Computed values

[r2SCAN] NaVSe2 in R-3m, #166: ΔEf = -1.15 eV atom⁻¹
[r2SCAN+rVV10] Cs2(OH)Cl in P2_1/m, #11: ΔEf = -1.79 eV atom⁻¹
[r2SCAN] TiRuRhTl in F-43m: ΔEf = -0.33 eV atom⁻¹
[r2SCAN+rVV10] RbNpTeSe in R3m, #160: ΔEf = -1.58 eV atom⁻¹
[PBEsol] Mn3Co in P6_3/mmc, #194: ΔEf = -0.10 eV atom⁻¹
[LDA] NaTaO3 in R3c, #161: ΔEf = -3.00 eV atom⁻¹; vs experimental value: NaTaO3 (orthorhombic perovskite, Pnma): formation enthalpy -2.856 eV/atom (powder, 298 K, oxide melt solution calorimetry with thermochemical cycle)
[PBEsol] TlAsSe2 in R3m, #160: ΔEf = -0.22 eV atom⁻¹
[r2SCAN+rVV10] Sc3BSe6 in P-3, #147: ΔEf = -1.44 eV atom⁻¹